Simulation summary

LDA (VWN) run on tetragonal InNi5P (space group P4/mmm, No. 123) finished: density of states within about 0.4 eV of the Fermi level = 0.422 states/eV per atom
rev-vdW-DF2 run on tetragonal Nb3S2 (space group I4/mmm, No. 139) finished: density of states within about 0.4 eV of the Fermi level = 0.558 states/eV per atom
MS2 run on monoclinic Hf6SiGe5 (space group C2, No. 5) finished: density of states within about 0.4 eV of the Fermi level = 0.334 states/eV per atom
r2SCAN+rVV10 run on CaCd3O4 (space group P4/mmm) finished: density of states within about 0.4 eV of the Fermi level = 0.038 states/eV per atom
DFT (PBEsol) run on Ti3AlC2 (space group P63/mmc), Sn substituting for Ti (3-fold site), 1 in 24 finished: density of states within about 0.4 eV of the Fermi level = 0.321 states/eV per atom
TM run on WAl12 (space group Im-3), Cd substituting for Al, 1 in 24 finished: density of states within about 0.4 eV of the Fermi level = 0.385 states/eV per atom
r2SCAN meta-GGA run on monoclinic VTa8N9 (space group Cc, No. 9), intermediate pair finished: density of states within about 0.4 eV of the Fermi level = 0.053 states/eV per atom
HSE06 hybrid DFT run on rhombohedral RhIr3Sr2 (space group R-3m, No. 166), point defect V_Ir×, 24-atom host supercell finished: density of states within about 0.4 eV of the Fermi level = 0.566 states/eV per atom
GFN1-xTB (tight binding) run on anti-CdI2-type Ti2O (space group P-3m1), Nb substituting for Ti, 1 in 18 finished: density of states within about 0.4 eV of the Fermi level = 2.467 states/eV per atom
r2SCAN meta-GGA run on tetragonal AlPt3 (space group P4/mbm, No. 127) finished: density of states within about 0.4 eV of the Fermi level = 0.501 states/eV per atom
r2SCAN+SOC run on tetragonal Cr2WNb (space group P4/mmm, No. 123), point defect Hf_W, 1 out of 8 finished: density of states within about 0.4 eV of the Fermi level = 0.701 states/eV per atom
MN15-L run on La2Pt4Al3Si (space group P-4m2) finished: density of states within about 0.4 eV of the Fermi level = 0.591 states/eV per atom
r2SCAN+SOC run on tetragonal Al5Pd (space group I4/mcm, No. 140), point defect Ga_Al (9-fold site), 1 out of 40 finished: density of states within about 0.4 eV of the Fermi level = 0.248 states/eV per atom
DFT (PBEsol) run on orthorhombic RuCa2O4 (space group Cmce, No. 64), at 8 GPa finished: density of states within about 0.4 eV of the Fermi level = 0.407 states/eV per atom, spin polarisation near the Fermi level = -7.58 %, largest spin moment on one atom = 0.702 μB; vs lab value: RuCa2O4 (Pbca): ordered moment 1.3 μB (for Ru, by neutron diffraction, on a powder)
r2SCAN+SOC run on trigonal Sn6Cu3Au2Co (space group P3m1, No. 156) finished: density of states within about 0.4 eV of the Fermi level = 0.415 states/eV per atom
DFT (PBEsol) run on orthorhombic AgTi2Zr2 (space group Cmmm, No. 65), 1/1 superlattice finished: density of states within about 0.4 eV of the Fermi level = 1.104 states/eV per atom
r2SCAN+SOC run on tetragonal In2ZnBa4 (space group I4/mmm, No. 139), point defect Ga_Zn, 1 out of 4 finished: density of states within about 0.4 eV of the Fermi level = 0.870 states/eV per atom
HISS run on monoclinic ordered Sn0.4Ge0.6 (space group Cm, No. 8), point defect Ge_Sn× (site 1 of 4), 30-atom host supercell finished: density of states within about 0.4 eV of the Fermi level = 0.030 states/eV per atom
HSE06 hybrid DFT run on MgScRhPt (space group P-42m) finished: density of states within about 0.4 eV of the Fermi level = 0.272 states/eV per atom
r2SCAN meta-GGA run on trigonal Bi2FeBa3O9 (space group P-3m1, No. 164), point defect V_O× (next to 2 Bi), 30-atom host supercell finished: density of states within about 0.4 eV of the Fermi level = 0.106 states/eV per atom, spin polarisation near the Fermi level = 35.57 %, net spin moment of the cell = 8.049 μB, largest spin moment on one atom = 3.537 μB
DFT (PBEsol) run on tetragonal FeMnGe2 (space group P4/mmm, No. 123), P4/mmm atomic arrangement with 33% mixed pairs finished: density of states within about 0.4 eV of the Fermi level = 0.805 states/eV per atom, spin polarisation near the Fermi level = -31.59 %, largest spin moment on one atom = 0.771 μB, energy relative to the P4/mmm order with 67% unlike pairs = 3.886 meV/atom
r2SCAN+SOC run on orthorhombic NbW5Ta6 (space group Immm, No. 71), -0.5% equibiaxial strain in (001) finished: density of states within about 0.4 eV of the Fermi level = 0.856 states/eV per atom
revTPSS run on trigonal SnIn2Au2 (space group P3m1, No. 156) finished: density of states within about 0.4 eV of the Fermi level = 0.412 states/eV per atom
SOGGA11 run on Ga3AlP2Sb2 (space group Cm) finished: density of states within about 0.4 eV of the Fermi level = 0.071 states/eV per atom